Computed values

r²SCAN with spin–orbit coupling run on Ag1 Mn3 Pd4 in Pmmm finished: magnetic anisotropy constant K = 0.31 MJ/m³, E_MCA = 0.079 meV per magnetic atom, magnetocrystalline anisotropy field μ₀H_A = 1.7 T, magnetic hardness parameter = 1.38, theoretical maximum energy product = 41 kJ/m³, spin magnetisation = 0.46 T
r²SCAN run on Ag1 As2 Na5 in R-3m finished: directional harmonic mean hole mass ⟨1/m_h*⟩⁻¹ = 0.555 m₀
r²SCAN+rVV10 run on Te4 Y2 Zr1 in C2/m finished: elastic stiffness constant C44 = 20.6 GPa, elastic stiffness constant C55 = 18.2 GPa, elastic stiffness constant C66 = 45.6 GPa, elastic stiffness constant C15 = -1.0 GPa, elastic stiffness constant C25 = 4.4 GPa, elastic stiffness constant C35 = 9.0 GPa
r²SCAN+U run on Al2 Np2 O5 in P4/mmm finished: energy above hull (E_hull) = 98 meV per atom, density = 9.72 g/cm3
r²SCAN shifted to the HSE06 gap run on F8 Ra2 Re1 in C2/m finished: direct-transition absorption onset at α = 1 × 10⁴ cm⁻¹ = 6.63 eV, theoretical optical absorption onset relative to E_g = 2.61 eV, direct-transition absorption onset at α = 10 × 10⁴ cm⁻¹ = 7.94 eV, α at 589 nm (direct transitions only) = 0.00 per μm, ideal solar cell efficiency for a 0.5 μm thick absorber with direct absorption only = 0.0 %
r²SCAN+U run on Ca₂FeIrO₆ double perovskite finished: largest sphere-integrated spin magnetic moment = 3.91 μB, energy difference E_non-AM − E_AM between the most stable non-altermagnetic and altermagnetic orders = -20 meV per magnetic atom
r²SCAN run on Al1 Cr1 Rh2 in P4/mmm finished: largest sphere-integrated spin magnetic moment = 3.06 μB
GGA-PBEsol run on Fe4 Pt1 in I4/m finished: volume per atom = 12.1 Å^3/atom
r²SCAN+rVV10 run on Bi1 O3 Sb1 in R-3 finished: average QTAIM atomic volume of Bi = 18.7 Å³, average QTAIM atomic volume of Sb = 18.6 Å³, average QTAIM atomic volume of O = 13.6 Å³
r²SCAN+rVV10 run on Nd7NiBr12 in R-3 finished: EFG V_zz (Ni) = 0.05 ×10²¹ V/m², EFG asymmetry parameter η at the Ni site = 0.00, Ni quadrupolar coupling constant C_Q (absolute value) = 0.196 MHz, maximum nickel nuclear quadrupole resonance (NQR) frequency = 0.098 MHz
r²SCAN with HSE06 band edges run on BaPdTeO6 in P312, Ho on Pd's site (remark: further charges may be stable; 4f levels left out) finished: (0/-) charge transition level above the VBM = 1.03 eV, (0/-) charge transition level below the CBM = 2.29 eV
r²SCAN with spin–orbit coupling run on Sc2O2Se in P63/mmc, electrons finished: thermopower S with 1e+18 carriers/cm³ at 300 K = -525 μV K⁻¹, thermopower S with 1e+19 carriers/cm³ at 300 K = -329 μV K⁻¹, thermopower S with 1e+20 carriers/cm³ at 300 K = -148 μV K⁻¹, thermopower S with 1e+21 carriers/cm³ at 300 K = -39 μV K⁻¹
r²SCAN+U run on Cu8 Fe2 O7 in C2 finished: density = 5.24 g/cm3, decomposition energy (negative if stable) = 74 meV per atom
r²SCAN run on Hf1 In5 Sc6 in Immm finished: absolute local spin moment on Sc including SOC = 0.23 μB, absolute local spin moment on Hf including SOC = 0.44 μB, net spin moment μ_S from a spin-orbit calculation = 2.56 μB per formula unit
r²SCAN+rVV10 run on Br4 In2 Na1 Rb1 in P2/m finished: electron effective mass m* = 0.67 m₀
r²SCAN+U run on Ge1 Mg1 Ni1 O4 in Imma finished: specific heat capacity at constant volume c_V (T = 298 K) = 0.575 J/(g K)
r²SCAN+rVV10 run on amorphous Ge–P–Te–S (5 at.% Ge, 15 at.% P, 45 at.% Te and 35 at.% S) (remark: a learned potential made the glass; the alloy has partly unmixed; this method failed its lab check; its conductivities tend to be low) finished: AF thermal conductivity at 600 K = 0.133 W/m-K
r²SCAN run on Sr4OF6 in P42/nmc finished: energy above hull (E_hull) = 36 meV per atom, cohesive energy of the solid = 5.37 eV per atom, density = 4.13 g/cm3
r²SCAN+rVV10 run on Hg1 P1 S2 Se1 in P-1 finished: energy above hull (E_hull) = 0.0 meV per atom, cohesive energy of the solid = 2.89 eV per atom, density = 5.11 g/cm3, ΔH_f (incl. SOC) = -0.259 eV per atom
r²SCAN+rVV10 run on Fm-3m Rb2S(110) on P21/c As2Se3(010) finished: work of interfacial separation = 0.400 J/m², closest atomic contact across the interface = 2.31 angstrom, interface dipole Δ = -1.89 eV
r²SCAN run on B2 Fe2 Lu1 in I4/mmm finished: magnetization = 0.70 T, Fermi-level spin polarization = 29 %
PBEsol ΔSCF, scaled to measurement run on Al3 Ba1 Li1 N4 in P4₂/m finished: estimated position of the lowest-energy 4f–5d absorption of trivalent cerium = 2.28 eV
r²SCAN run on Ag1 La2 Zn5 in Cmcm finished: plasma energy = 3.08 eV, square root of the mean-square Fermi velocity = 3.30 ×10⁵ m/s, resistivity–mean free path product (ρλ) = 18.4 ×10⁻¹⁶ Ω m², smallest principal plasma frequency = 2.13 eV, largest principal plasma frequency = 3.71 eV, resistivity scaling figure of merit ρλ for the best axis = 12.9 ×10⁻¹⁶ Ω m²
DFT-LDA run on A15 Zr₃Au finished: volume per atom = 19.6 Å^3/atom [experiment: volume = 20.64 Å³/atom (diffraction)]